Calculated properties

* β-Ga2O3, silicon–hafnium defect pair (Si_Ga–Hf_Ga): hybrid DFT (HSE06) magnetic moment (q = +2) 0 μ_B
* cubic GaAs: DFT (r2SCAN) mean atomic volume 22.7 Å^3/atom [observed: volume = 22.59 Å³/atom (diffraction)]
* Ir7Ge3Si in P-6m2, hexagonal: MACE-MPA-0 (machine-learned potential) (remark: without LO-TO splitting) highest Γ-point phonon frequency 302 1/cm
* Ni12AlSb3 in P4/mmm, tetragonal: DFT (r2SCAN) calculated band gap including spin-orbit coupling 0.00 eV
* Ca2Rh5B4 in Fmmm, orthorhombic: DFT (r2SCAN) density of states at the Fermi energy 0.38 per eV per atom
* Mg2CoTa2O8 in C2/c, monoclinic: r²SCAN+U stiffness coefficient c44 82.8 GPa, stiffness coefficient c55 62.0 GPa, stiffness coefficient c66 58.0 GPa, stiffness coefficient c15 17.5 GPa, stiffness coefficient c25 7.3 GPa, stiffness coefficient c35 27.1 GPa
* Lu4(Te4O10)(SO4)4 in P-1, triclinic: DFT (r2SCAN) E_hull 0.0 meV atom⁻¹, energy of cohesion 5.03 eV atom⁻¹, ρ 5.27 g/cc, formation enthalpy with spin-orbit coupling -2.071 eV atom⁻¹
* Ta2Rh5Al in Pbam: DFT (r2SCAN) avg. Bader vol. (Ta) 12.4 Å^3, avg. Bader vol. (Rh) 17.2 Å^3, avg. Bader vol. (Al) 5.4 Å^3
* SrZn2GaSi in I4mm, tetragonal, ε_[100] = +0.8%, uniaxial: DFT (PBEsol) frequency of the lowest Γ-point optical mode (negative values denote imaginary frequencies) 77.72 1/cm
* ordered Ta0.8125Nb0.1875 in Amm2, orthorhombic: DFT (r2SCAN) density of states at the Fermi energy 1.28 per eV per atom
* TbBi2O4Br in P4/mmm, Pb on Bi's site, in the growth that favours it most: r²SCAN with HSE06 band edges formation energy in the 0 charge state with the Fermi level at the valence band maximum 0.79 eV, formation energy in the -1 charge state with the Fermi level at the valence band maximum 1.47 eV
* HfI2Br2 in P2/c, monoclinic: r²SCAN+rVV10 mean Bader effective charge Q_B of Hf 2.16 e, mean Bader effective charge Q_B of I -0.53 e, mean Bader effective charge Q_B of Br -0.55 e